Computed values

## LaCo2Ni3 (space group Pmma, orthorhombic), double counting: fixed, bands: r2scan, kelvin: 600
r2SCAN+DMFT at 600 K with a fixed double counting results
magnetic-ion share of the DMFT DOS at the gap edge where that share is smaller (0 if gapless or if a wide band sets the gap): 0.00 %
site-averaged persistent magnetic moment μ_Co in DMFT: 0.78 μ_B

## CaGe2O5 (space group Pbam, orthorhombic)
a hybrid's calculation of manganese's light (HSE06 ΔSCF on r2SCAN+U's structure, scaled to measurement) results
E_em(Mn²⁺): 2.36 eV

## KPaAs2 (space group R-3m, rhombohedral)
r2SCAN+rVV10 results
electron effective mass: 6.90 mₑ

## δ-Pd2Al3, Zn-on-Pd substitution, site fraction 1/18
AM05 results
electronic density of states near the Fermi level (within about 0.4 eV): 0.234 states/eV per atom

## NbIr(100) (P4/mmm)/Sr2Ta2O7(010) (Cmcm)
r2SCAN+rVV10 results
shortest interatomic distance across the interface: 2.16 angstrom
potential step due to the interface dipole: 0.71 eV

## GdGaO3(100) (Pnma)/InP(110) (F-43m) junction
r2SCAN+rVV10 with HSE06 band edges results
remark: 4f levels left out
valence band lineup (GdGaO3 measured from InP): -2.47 eV
conduction band lineup (GdGaO3 measured from InP): 1.98 eV

## BaSrLaFeO6 (space group F-43m, cubic)
GGA-PBEsol results
remark: not the ground state
heat of formation: -2.48 eV per atom

## LiAgZnF4 (space group Imma)
r²SCAN results
principal EFG component V_zz at the Zn site: -3.93 ×10²¹ V/m²
quadrupole asymmetry parameter for zinc: 0.78
abs(C_Q) for Zn: 11.6 MHz
maximum zinc nuclear quadrupole resonance (NQR) frequency: 3.18 MHz

## 4H-ZnS, Fe-on-Zn substitution, Wyckoff position 2a at (0, 0, 0), chemical potentials most favourable to the defect
r2SCAN with HSE06 band edges results
defect formation energy at the valence band maximum (q = +1): -0.83 eV
defect formation energy at the valence band maximum (q = 0): 0.26 eV
defect formation energy at the valence band maximum (q = -1): 3.15 eV

## Ba3Zn2Ge4 (space group C2/m, monoclinic)
r²SCAN results
unit-cell parameter a: 12.51 angstrom
unit cell dimension b: 4.384 angstrom
unit-cell edge length c: 9.034 angstrom
crystallographic density D_x: 5.593 g/cm³
mean distance to the closest neighbouring atom: 2.814 angstrom
β (conventional cell): 92.93 deg

## Mg3CuGa2 (space group Pnma, orthorhombic)
r²SCAN results
electron occupation of the 3d subshell per copper atom: 9.8
copper 3d band centre (filled states only, Fermi level at zero): -3.55 eV
electron occupation of the 4s subshell per gallium atom: 1.6
gallium 4s band centre (filled states only, Fermi level at zero): -6.39 eV
electron occupation of the 4p subshell per gallium atom: 3.3
gallium 4p band centre (filled states only, Fermi level at zero): -2.67 eV

## TlY2CuTe4 (space group Cmcm, orthorhombic)
r2SCAN+rVV10 results
V/N: 30.5 Å³/atom

## La4Rh3Pd (space group Pmm2, orthorhombic)
r²SCAN results
density of states at the Fermi energy: 0.40 per eV per atom

## Na2Pb2US6 (space group C2/m)
r2SCAN+rVV10 results
V/N: 25.4 Å³/atom

## SrMgCu (space group Immm, orthorhombic)
r²SCAN results
absorptive part of the interband relative permittivity at 3 eV: 4.7
absorptive part of the interband relative permittivity at 5 eV: 2.5

## MgGeTeO6 (space group P-31c, trigonal)
r²SCAN results
electron occupation of the 5p subshell per tellurium atom: 1.2
tellurium 5p band centre (filled states only, valence band top at zero): -5.18 eV
electron occupation of the 2p subshell per oxygen atom: 5.1
oxygen 2p band centre (filled states only, valence band top at zero): -2.42 eV